Task: estimate the DFT (r2SCAN) result for RhLaSi3 in I4mm, #107.
Answer: V/N 18 Å3/atom

When unstrained TiN (Fm-3m) is measured, the volume is 9.51 Å³/atom (diffraction).
Q: What does DFT (PBEsol) give for TiN ([001] axis strained uniaxially by +3.6%)?
A: The V/N is 10 Å3/atom.

In experiments on Fe (phase not stated), the mean surface energy is 1.95 J/m² (crystal-vapor).
Q: What does DFT (PBEsol) give for Fe(111) surface in Fm-3m, #225 (21.6 Å thick) (remark: doubtful)?
A: The surface energy σ is 3.2 J/m2.

Q: What does hybrid DFT (HSE06) give for LaSr2NaTe4 in Cmmm, #65?
A: The calculated Eg^dir is 1.45 eV.

Task: estimate the PET-OMat-S (machine-learned potential) result for NbTa2CN2 in Amm2, #38 (remark: without LO-TO splitting).
Answer: top zone-centre optical mode 740 cm⁻¹

Q: What does r2SCAN+rVV10 give for InTlCl2 in Fm-3m, #225?
A: The mass density is 5.98 g/cm³, the formation energy with respect to competing phases is 50 meV/atom and the cohesive energy is 2.99 eV/atom.

Experimentally, unstrained CdS (P63mc) has an electron mass of 0.2 m_e (300 K).
Task: estimate the DFT (r2SCAN) result for CdS in P6_3mc, #186 (fixed CdSe cell).
Answer: me* 0.14 mₑ

Task: estimate the DFT (r2SCAN) result for AgSbSe2 in R-3m.
Answer: total magnetic moment per atom 0.0 Bohr magnetons per atom

Q: What does DFT (PBE) give for CrTlCl3 in I4/m, #87?
A: The V/N is 28 Å3/atom.

Task: estimate the r2SCAN with spin-orbit coupling result for CsHgBi in P63/mmc.
Answer: band gap calculated with r2SCAN including spin-orbit coupling 0.70 eV

Q: What does hybrid DFT (HSE06) give for Cs2Po in P4/nmm?
A: The calculated band-gap energy is 2.0 eV.

Task: estimate the DFT (LDA) result for TiTaN2 in P4/mmm, #123 ((001) plane strained biaxially by +1.6%) (remark: without LO-TO splitting).
Answer: top zone-centre optical mode 570 cm⁻¹

In experiments on BiTeI (P3m1), the density is 6.91 g/cm³ (experimental density).
Q: What does r2SCAN+rVV10 give for BiTeI in Pnma?
A: The mass density is 6.92 g/cm³, the formation energy with respect to competing phases is 34 meV/atom and the cohesive energy is 2.54 eV/atom.

Q: What does DFT (LDA) give for a sheet of As2Se3 in C2/m (1 layer)?
A: The energy of cleavage is 0.3 J/m2.

Task: estimate the a Pourbaix diagram (r2SCAN, with tabulated energies of ions and oxides) result for Na5IO6 in C2/m, #12 (pH: 7).
Answer: ΔG_pbx (pH 7, 1.23 V) 0.32 eV/atom, fraction of atoms, not counting oxygen and hydrogen, that pass into solution or the gas phase at pH 7 and a potential of 1.23 V 100 % and volume of O-bearing solid corrosion products normalized to the volume of material consumed (pH 7, 1.23 V) 0.0

Q: What does PBE+D3(BJ) give for a sheet of PbHfNP in R3m (3 layers) (remark: doubtful)?
A: The energy of cleavage is 0.7 J/m2.